Computed values

MS-PBEl predicts that Mg4Sb2O (space group I4/mmm, No. 139) has a volume of 19.6 Å³ per atom.
r2SCAN+rVV10 gives Au4AgGa (space group Cmmm) a volume of 17.0 Å³ per atom.
Experiment gives ZrCl4 (P2/c) a volume of 27.82 Å³/atom (diffraction). vdW-DF-cx predicts that zirconium(IV) chloride (ZrCl4) (space group P2/c, No. 13) has a volume of 28.5 Å³ per atom.
r2SCAN+rVV10 predicts that ScAlCl6 (space group C2, No. 5) has a volume of 23.9 Å³ per atom.